Computed values

DFT (r2SCAN) predicts that Fe<sub>5</sub>Ni<sub>4</sub> (I4/mmm) has a d(log moment)/d(log volume) of 0.49 and a bulk modulus of 189 GPa. DFT (r2SCAN) gives ScZr3Pd4 (I4/mmm) a d(log moment)/d(log volume) of 3.19 and a bulk modulus of 136 GPa. DFT (r2SCAN) predicts that BaLa<sub>3</sub>In<sub>2</sub> (Pm) has a d(log moment)/d(log volume) of 0.97 and a bulk modulus of 32.2 GPa. In the lab, Sr2CrReO6 (Fm-3m) shows a bulk modulus of 170 GPa (powder, 295 K, energy-dispersive synchrotron XRD in a diamond anvil cell). r2SCAN+U gives cubic double perovskite Sr<sub>2</sub>CrReO<sub>6</sub> a d(log moment)/d(log volume) of 0.46 and a bulk modulus of 186 GPa. DFT (r2SCAN) gives Hf<sub>3</sub>Co<sub>2</sub>NiGa<sub>3</sub> (P-62m) a d(log moment)/d(log volume) of 3.20 and a bulk modulus of 159 GPa. DFT (r2SCAN) predicts that Sr3In (P4/mmm) has a d(log moment)/d(log volume) of -0.47 and a bulk modulus of 17.9 GPa. DFT (r2SCAN) predicts that Fe2CoRhN (P4/mmm) has a d(log moment)/d(log volume) of 0.43 and a bulk modulus of 218 GPa. DFT (r2SCAN) predicts that Sr<sub>2</sub>Ca<sub>3</sub>Zn<sub>2</sub> (C2/m) has a d(log moment)/d(log volume) of -0.12. DFT (r2SCAN) predicts that Hf<sub>2</sub>Ag<sub>3</sub> (P4/nmm) has a d(log moment)/d(log volume) of 0.56 and a bulk modulus of 129 GPa. DFT (r2SCAN) predicts that La3Sc2Ag3 (Immm) has a d(log moment)/d(log volume) of 0.33 and a bulk modulus of 53.1 GPa. DFT (r2SCAN) predicts that La<sub>2</sub>Fe<sub>5</sub>B<sub>4</sub> (Fmmm) has a d(log moment)/d(log volume) of 1.70 and a bulk modulus of 140 GPa. DFT (r2SCAN) predicts that Sc<sub>4</sub>Zr (I4/m) has a d(log moment)/d(log volume) of 15.0 and a bulk modulus of 54.8 GPa. DFT (r2SCAN) predicts that Mn<sub>2</sub>FeGe<sub>3</sub> (Cmmm) has a d(log moment)/d(log volume) of 1.23 and a bulk modulus of 126 GPa. DFT (r2SCAN) predicts that Cr<sub>5</sub>S<sub>8</sub> (C2/m) has a d(log moment)/d(log volume) of 0.44 and a bulk modulus of 67.7 GPa. DFT (r2SCAN) gives Ba8Sr6Ir (R-3) a d(log moment)/d(log volume) of -0.14 and a bulk modulus of 10.4 GPa. DFT (r2SCAN) gives CrMnGaC (P-3m1) a d(log moment)/d(log volume) of 1.44 and a bulk modulus of 153 GPa.